Calculated properties

## In6S7 (space group P21/m)
r2SCAN results
remark: without LO-TO splitting
maximum zone-center phonon frequency (no LO-TO splitting): 316 cm-1

## Cu2ZnSnS4 (space group P-42m), -1.2% biaxial strain in the (001) plane
PBEsol results
remark: without LO-TO splitting
maximum zone-center phonon frequency (no LO-TO splitting): 327 cm-1
lab value: unstrained Cu2ZnSnS4 (I-4): highest zone-centre phonon = 352 cm⁻¹ (single crystal, polarised Raman scattering)

## FeSb3(PO4)6 (space group R3)
r2SCAN+U results
remark: without LO-TO splitting
maximum zone-center phonon frequency (no LO-TO splitting): 1281 cm-1

## LaInF6 (space group Fm-3m), +1% biaxial strain in the (001) plane
r2SCAN results
remark: without LO-TO splitting
maximum zone-center phonon frequency (no LO-TO splitting): 574 cm-1

## H2As2ZrO6 (space group P-3m1), on the lattice of H2P2ZrO6
r2SCAN+D3(BJ) results
remark: without LO-TO splitting
maximum zone-center phonon frequency (no LO-TO splitting): 2328 cm-1

## CuSn4 (space group P3121)
PET-OMat-S (machine-learned potential) results
remark: without LO-TO splitting
maximum zone-center phonon frequency (no LO-TO splitting): 139 cm-1

## Zn3BeTe4 (space group I-42m)
r2SCAN+rVV10 results
remark: without LO-TO splitting
maximum zone-center phonon frequency (no LO-TO splitting): 437 cm-1

## CaMgSnO4 (space group Imma)
r2SCAN results
remark: without LO-TO splitting
maximum zone-center phonon frequency (no LO-TO splitting): 658 cm-1